1. B2 ScCd: PET-OMAD-S (machine-learned potential) mean linear expansion coefficient α at 300 K 13.97 10⁻⁶/K, mode-averaged Grüneisen parameter at T = 300 K 1.549, isobaric heat capacity Cp at T = 300 K 49.00 J/(mol K), third-law entropy at 298.15 K 79.48 J/(mol K)
2. cubic K2LiVF6 (Fm-3m): PBEsol, harmonic PBEsol vibrational entropy S_vib at 298 K 271 J/(mol K), min ωph(q) over cell-doubling q (PBEsol, < 0 if imaginary) 73 cm^-1, PBEsol maximum zone-center phonon frequency without the nonanalytic term 536 cm^-1, centroid of the PBEsol phonon density of states 237 cm^-1, PBEsol zero-point energy 44.0 meV atom⁻¹, PBEsol first phonon gap edge ratio (upper/lower, 1 if gapless) 1.08
3. chalcopyrite magnesium silicon arsenide (MgSiAs2): PBEsol, quasi-harmonic to first order, at constant pressure heat capacity at constant pressure at 300 K by PBEsol 89.2 J/(mol K)
4. rock-salt yttrium monosulphide (YS), element: Y, at: L: PBEsol, harmonic PBEsol first phonon gap edge ratio (upper/lower, 1 if gapless) 1.94, PBEsol zero-point energy 37.3 meV atom⁻¹, PBEsol vibrational entropy S_vib at 298 K 59.8 J/(mol K), PBEsol harmonic phonon heat capacity CV at 298 K 45.6 J/(mol K), lowest phonon frequency at the L point (PBEsol, imaginary modes shown as negative) 101 cm^-1, Y-projected mean phonon frequency from PBEsol 133 cm^-1
5. tetragonal ScAlIn2 (P4/mmm): PET-OMAD-S (machine-learned potential) mean linear expansion coefficient α at 300 K 17.04 10⁻⁶/K, mode-averaged Grüneisen parameter at T = 300 K 1.811, isobaric heat capacity Cp at T = 300 K 97.72 J/(mol K), third-law entropy at 298.15 K 143.40 J/(mol K)
6. chalcopyrite copper gallium selenide (CuGaSe2) (I-42d): DFT (PBEsol) softest optical mode frequency at q = 0 (negative if unstable) 63.82 cm^-1, mean linear expansion coefficient α at 300 K 7.801 10⁻⁶/K, mode-averaged Grüneisen parameter at T = 300 K 0.901, isobaric heat capacity Cp at T = 300 K 95.00 J/(mol K), third-law entropy at 298.15 K 144.84 J/(mol K) [experiment: linear thermal expansion coefficient = 5 10⁻⁶/K (chalcopyrite, along c)]
7. hexagonal La3SbSe2 (P6_3/mmc): PBEsol, harmonic, at constant volume PBEsol harmonic phonon heat capacity CV at 298 K 145.2 J/(mol K)
8. cubic strontium difluoride (SrF2) (Fm-3m), at 12 GPa: PET-OMAD-S (machine-learned potential) softest optical mode frequency at q = 0 (negative if unstable) 286.0 cm^-1, mean linear expansion coefficient α at 300 K 9.232 10⁻⁶/K, mode-averaged Grüneisen parameter at T = 300 K 1.367, isobaric heat capacity Cp at T = 300 K 65.67 J/(mol K), third-law entropy at 298.15 K 69.96 J/(mol K) [experiment: SrF2 (Fm-3m) at ambient pressure: linear thermal expansion coefficient = 18.4 10⁻⁶/K (293 K), heat capacity = 69.99 J/(mol K) (298.15 K, evaluated compilation), standard entropy = 82.13 J/(mol K) (298 K); SrF2 (fluorite, Fm-3m) at ambient pressure: Grüneisen parameter = 1.604 (300 K)]
9. wurtzite BeO (P63mc): PET-OMAD-S (machine-learned potential) third-law entropy at 298.15 K 14.872 J/(mol K) [experiment: standard entropy = 3.37 cal/(mol K) (hexagonal)]
10. PtGa (P213): PET-OMAD-S (machine-learned potential) softest optical mode frequency at q = 0 (negative if unstable) 68.24 cm^-1, mean linear expansion coefficient α at 300 K 12.88 10⁻⁶/K, mode-averaged Grüneisen parameter at T = 300 K 2.583, isobaric heat capacity Cp at T = 300 K 49.44 J/(mol K), third-law entropy at 298.15 K 78.18 J/(mol K)
11. orthorhombic LuThPd2 (Amm2): PET-MAD, by thermodynamic integration melting point predicted by a universal machine-learning interatomic potential 1239 K, latent heat of fusion (universal MLIP) 56.8 kJ/mol, volume change on fusion calculated with a universal interatomic potential 1.4 %
12. cubic Hg3In4 (I-43d): a learned potential, quasi-harmonic to first order, at constant pressure, on a structure that the potential relaxed and DFT didn't MLIP-predicted specific heat at constant pressure at 300 K 183.4 J/(mol K)